Compound  Space group  System  experimental value  Method  Remark  Result
Mn2Nb5O4  I4/mmm  double counting: following, bands: pbesol, kelvin: 600  -  PBEsol+DMFT at 600 K  -  percentage of magnetic-ion-derived states at the poorer edge of the DMFT gap E<sub>g</sub>, reported as 0 if E<sub>g</sub> is zero or set by a wide band 0.00 %
F1 Ga1 O1  P2<sub>1</sub>/c  -  -  r2SCAN  -  energy above the convex hull 40 meV/atom; cohesive energy of the solid 4.60 eV atom⁻¹; crystal density 4.93 g/cm3
diamond-cubic germanium  -  migration of the O interstitial, neutral charge state  -  RPA+ on r²SCAN's orbitals  At the highest saddle the closed shell isn't the lowest electronic state; r2SCAN's gap at that k-point is only 0.30 eV in one structure, and the RPA is unsure at small gaps  3D migration barrier 2.11 eV
B1 S4 Sb1 Sn1  P2<sub>1</sub>  -  -  r²SCAN+rVV10 and r²SCAN  -  C46 1.0 GPa
In2 Ir4 Sb3 Ta3 (211)  P-43m  -  -  r²SCAN+rVV10  may be polar  surface energy 2.09 J/m2
Ba1 Cu2 Ga1 (10-17)  R-3m  -  -  PBEsol  -  WF 2.82 eV
Mo2 S6 Ti1  Cm  (100)-plane biaxial strain: +1%  -  LDA  -  DOS near E<sub>F</sub> (about ±0.2 eV) 0.366 states/eV per atom
Hf1 N3 W2  R32  -  -  PBEsol  -  wavenumber of the lowest-lying optical phonon at the Brillouin zone centre (negative if imaginary) 130.1 cm^-1; phonon-limited in-plane resistivity ρ<sub>ab</sub> at room temperature 31.70 micro-ohm cm; phonon-limited electrical resistivity ρ<sub>c</sub> at room temperature 46.91 micro-ohm cm; λ<sub>e</sub>-ph 0.568; conduction-electron mean free path at room temperature 4.138 nm
Pd1 Si1 Zr1  Pnma  -  -  r2SCAN  -  shear modulus G 97.8 GPa; Young's modulus 247 GPa; transverse contraction ratio 0.26; crystal density 7.61 g/cm3; bulk modulus 172 GPa; universal anisotropy 0.17
FrNaTe  P4/nmm  -  -  r²SCAN+SOC  -  r²SCAN energy gap with spin-orbit interaction 2.00 eV
WAlSi  Fdd2  -  -  r2SCAN  -  colour parameter L* 74; CIE 1976 a* coordinate 1; yellowness (b*) 4; C* value in CIELAB color space 4
Fe3 Ga2 Ge3 Si1  Cmcm  -  -  optPBE-vdW  -  DOS near E<sub>F</sub> (about ±0.4 eV) 0.463 states/eV per atom
Br6 Mg2 Mn1  P-31m  -  -  SCAN+rVV10  -  ΔE<sub>f</sub> -1.71 eV atom⁻¹
tetrasodium silicate  P-1  -  -  r2SCAN  -  energy offset between the first and second valence bands 0.00 eV
zircon-type ZrSiO<sub>4</sub>  -  -  volume 10.94 Å³/atom (diffraction)  RPBE  -  mean atomic volume 11.4 Å3/atom
GeSi9  I-4  -  -  PBEsol  -  static dielectric constant κ 13.7
Cd1 Cu2 S3 Se1 Si1  Cm  300 K  -  r2SCAN  -  phonon frequency at which cumulative κ<sub>lat</sub> reaches 50% of the total 31 cm^-1; phonon frequency at which cumulative κ<sub>lat</sub> reaches 90% of the total 59 cm^-1
two-layer ZrTiS<sub>4</sub> slab  -  -  -  r²SCAN+rVV10  -  normal stiffness per unit area 65.8 GPa/nm; tangential stiffness 18.7 GPa/nm; gap between the layers' outermost nuclei 2.919 Å
Ca2 Ga1 P1 Sb1  P2<sub>1</sub>/m  -  -  r²SCAN+rVV10  -  mean atomic volume 26.6 Å3/atom
C3 Mo1 Ta1 W1  R3  -  -  PET-OMAD-S (machine-learned potential)  -  C<sub>44</sub> 197.8 GPa; Voigt-Reuss-Hill Poisson ratio ν<sub>VRH</sub> 0.237; longitudinal acoustic velocity (polycrystalline average) 6.772 km s⁻¹; shear sound speed (polycrystalline) 3.975 km s⁻¹; Debye temperature from elastic wave velocities 597.8 K
NaCl-type gallium monophosphide  -  -  -  r2SCAN  -  net spin moment 0.00 μ_B/atom
C<sub>16</sub>H<sub>19</sub>BrO<sub>3</sub>S  P-1  -  -  r²SCAN+rVV10  -  modulus of the bromine nuclear quadrupole coupling e²Qq/h 548 MHz; highest-frequency Br NQR line 274 MHz
Cu1 Ga1 Zn1  P-62m  -  -  LDA  -  DOS near E<sub>F</sub> (about ±0.2 eV) 0.221 states/eV per atom
TiNbMn4Sb2  P4/mmm  -  -  r2SCAN  -  mean atomic volume 17.0 Å3/atom